DFT results

compound, space group, system, theory, remark, result, experimental value
orthorhombic MnTe2, "Cmcm, orthorhombic", "C_i^{×}, 24-atom cell, Mn-rich", rVV10, -, ΔE_f 2.8 eV, -
monoclinic GdBiO4, "C2/c, monoclinic", -, r2SCAN shifted to the HSE06 gap, -, "index of refraction for b-polarized light (589 nm) 2.38; index of refraction at 589 nm approximately perpendicular to the bc-plane 2.39; n (λ = 589 nm, E at 6° to c) 2.49", -
LaCo2Al10, Cmcm, -, DFT (r2SCAN), -, ΔH_f -0.4 eV atom⁻¹, -
tetragonal MoRh4, "I4/m, tetragonal", -, DFT (r2SCAN), -, real permittivity ε′ at 633 nm -22; absorptive part ε_2 of the complex permittivity for 633 nm light 43, -
monoclinic Ti5MoC6 (131) surface, "C2/m, monoclinic", "top layer Ti5MoC6, then Ti5MoC6", DFT (r2SCAN), -, perpendicular relaxation of the outermost titanium atoms away from the slab's central plane -0.09 Å; perpendicular relaxation of the outermost carbon atoms away from the slab's central plane 0.02 Å; perpendicular relaxation of the outermost molybdenum atoms away from the slab's central plane -0.18 Å, -
tetragonal VFeIrRh, "I-4m2, tetragonal", "Fe_Rh^{×}, 32-atom cell, from the pure elements", PET-OMat-S (machine-learned potential), -, ΔE_f 0.5 eV, -
monoclinic Ba2Bi2S5, "C2/m, monoclinic", -, HSE06 + SOC, -, intrinsic S at T = 600 K (DOS scattering model) -195 μV K⁻¹; intrinsic S at T = 900 K (DOS scattering model) -80 μV K⁻¹, -
monoclinic AgFeO2, "C2/c, monoclinic", -, r2SCAN+U, -, paramagnetic Curie temperature θ_p -66 K, "AgFeO2 (P63/mmc): Curie-Weiss temperature = -122 K (from the magnetic susceptibility, on a powder)"
tetragonal Ba2AgAu3Zn4, "P-4m2, tetragonal", -, DFT (r2SCAN), -, interband imaginary permittivity ε″ at 3 eV 7.0; interband imaginary permittivity ε″ at 5 eV 5.5, -
"R-3m RbYS2(0001) on R-3m RbLuO2(0001), fit 2", -, -, r2SCAN+rVV10 with HSE06 band edges, -, E_v(RbYS2) - E_v(RbLuO2) 0.372 eV; E_c(RbYS2) - E_c(RbLuO2) -1.58 eV, -
wurtzite ZnO, P63mc, F on O's site next to Ga on Zn's site, hybrid DFT (HSE06), -, total magnetisation (charge state +2) 0 μB, -
rhombohedral Na2TlAgBr6, "R3, rhombohedral", -, r2SCAN+rVV10 shifted to the HSE06 gap, -, RI at 589 nm (polarization ⊥ c) 2.90; refractive index n in the crystallographic c direction at λ = 589 nm 3.27, -
LiLuF4, I41/a, -, DFT (r2SCAN), -, electric field gradient (EFG) V_zz at lithium nuclei 0.12 ×10²¹ V/m²; lithium electric field gradient (EFG) asymmetry parameter 0.00; Li NQCC (absolute value) 0.116 MHz; maximum lithium nuclear quadrupole resonance (NQR) frequency 0.058 MHz; electric field gradient (EFG) V_zz at lutetium nuclei -5.42 ×10²¹ V/m²; lutetium electric field gradient (EFG) asymmetry parameter 0.00, -
monoclinic SrCaRuGa, "Pm, monoclinic", -, SOGGA11, doubtful: it includes the strain energy of another functional's geometry, "energy of mixing ΔE_mix (reference states: Sr2RuGa and Ca2RuGa, both in space group R3m) -0.746 meV atom⁻¹", -
orthorhombic Y7NiS5, "Cmcm, orthorhombic", -, DFT (r2SCAN), -, ΔH_f -1.8 eV atom⁻¹, -
tetragonal La2MgAl, "P4/mmm, tetragonal", -, DFT (r2SCAN), -, hyperbolic bandwidth 0.00 eV; mean interband ε″ (800–2500 nm) 38, -
CrMn3Pt12, P4/mmm, -, DFT (r2SCAN), -, ΔH_f -0.5 eV atom⁻¹, -
orthorhombic BaLaNi2Ru2Ge4, "C222, orthorhombic", -, DFT (r2SCAN), -, lowest ω_opt(Γ) (< 0 if imaginary) 72.67 cm-1, -
monoclinic NdI2Br, "C2/m, monoclinic", -, r2SCAN+rVV10, 4f levels left out, convex hull distance ΔE_hull 66 meV atom⁻¹; crystal density 4.56 g/cc; DFT+SOC formation energy -1.751 eV atom⁻¹, -
trigonal HfTaFe4 (0001) surface, "P-3m1, trigonal", -, r2SCAN+rVV10, -, surface energy σ 3.0 J m-2, -
a-B0.49Si0.4P0.11O1.81, -, -, r2SCAN+rVV10, a learned potential made the glass, mass per unit volume 2.137 g/cc; Young's modulus (Y) 46.973 GPa; mean cation coordination number 3.564; mean bond length ⟨d⟩ 1.504 Å; formation energy relative to the pure elements -2.678 eV atom⁻¹, -
rhombohedral ZnInGaO4, "R3m, rhombohedral", Ti_Zn, DD-RSH-CAM, further charges may be stable, "zero-phonon line energy E_ZPL for capture of a hole by the defect with charge +1 3.76 eV; relaxation energy E_rel (hole capture, initial charge +1) 1.44 eV; average vibrational quantum for hole capture by a center of charge +1 74 meV; lower bound on the Huang–Rhys factor S for hole capture in charge state +1 19.7", -
orthorhombic V11Ni, "Immm, orthorhombic", -, PET-OMat-S (machine-learned potential), -, compression modulus 177 GPa, -
hP12-WB2, -, -, DFT (PBEsol), -, average volume per atom 9 Å³ per atom, volume = 8.91 Å³/atom (diffraction)